Simulation summary

According to r2SCANh, chalcopyrite CdSiAs₂ (space group I4̄2d) has a calculated minimum direct band gap of 1.61 eV, a calculated band gap including spin-orbit coupling of 1.57 eV, a density ρ of 5.07 g/cm3 and an energy above the lowest-energy combination of other phases of -52 meV/atom. In experiments on it, the band gap is 1.55 eV (chalcopyrite, 298 K, direct) and the density is 5.12 g/cm³ (chalcopyrite, from lattice constants). According to HSE, KC₆OF₅·2H₂O (space group C2/c) has a calculated minimum direct band gap of 3.74 eV and a calculated band gap including spin-orbit coupling of 3.74 eV. According to r2SCANh, RuSr₂H₆ (space group Fm3̄m) has a calculated minimum direct band gap of 3.45 eV, a density ρ of 4.30 g/cm3 and an energy above the lowest-energy combination of other phases of -297 meV/atom. In experiments on RuSr2H6 (Fm-3m), the density is 4.25 g/cm³ (fluorite-type metal lattice). According to GW (G₀W₀@HSE06), Ge5As2Te8 (space group P-3m1) has a calculated minimum direct band gap of 0.35 eV, a quasiparticle weight at the valence band maximum of 0.78 and a QP renormalization factor Z_CBM of 0.77. According to HSE, Cu₂CsBr₂Cl (space group Cmcm) has a calculated minimum direct band gap of 3.28 eV and a calculated band gap including spin-orbit coupling of 3.26 eV. At the HSE level, C₁₉H₁₄O₂ (space group P1̄) shows a calculated minimum direct band gap of 4.37 eV and a calculated band gap including spin-orbit coupling of 4.28 eV. At the HSE level, Bi₃O₂SeSCl (space group I4mm) shows a calculated minimum direct band gap of 1.28 eV. At the HSE level, C₄H₁₈Cl₆Hg₃N₂O₂S₂ (space group P1̄) shows a calculated minimum direct band gap of 4.17 eV, a calculated band gap including spin-orbit coupling of 4.03 eV and a calculated lowest direct bandgap including spin-orbit interaction of 4.14 eV. At the HSE level, Zn₂SrSb₂ (space group P3̄m1) shows a calculated minimum direct band gap of 0.38 eV. When it is measured, the band gap is 0.27 eV (polycrystal, thermal gap from the Seebeck maximum). According to HSE, FrNbP₂O₈ (space group C2/m) has a calculated minimum direct band gap of 4.34 eV, a calculated band gap including spin-orbit coupling of 4.18 eV and a calculated lowest direct bandgap including spin-orbit interaction of 4.31 eV. At the HSE level, NaLi3Nb4O12 (space group Im-3) shows a calculated minimum direct band gap of 3.87 eV and a calculated band gap including spin-orbit coupling of 3.81 eV. At the HSE level, MoSr₃O₆ (space group R3̄) shows a calculated minimum direct band gap of 3.92 eV and a calculated band gap including spin-orbit coupling of 3.91 eV. At the HSE level, HfCdCsF₇ (space group Cmcm) shows a calculated minimum direct band gap of 7.44 eV, a calculated band gap including spin-orbit coupling of 7.38 eV and a calculated lowest direct bandgap including spin-orbit interaction of 7.44 eV. According to HSE, LiZn2AlO4 (space group Pmn21) has a calculated minimum direct band gap of 4.47 eV, a density ρ of 4.32 g/cm3 and an energy above the lowest-energy combination of other phases of 4 meV/atom. At the HSE level, BeSiO₃ (space group Ibam) shows a calculated minimum direct band gap of 7.73 eV and a calculated band gap including spin-orbit coupling of 7.55 eV. At the r²SCAN level, MoMgBa₂O₆ (space group Fm3̄m) shows a calculated minimum direct band gap of 2.55 eV. Experimentally, it has a band gap of 2.7 eV (powder, diffuse reflectance).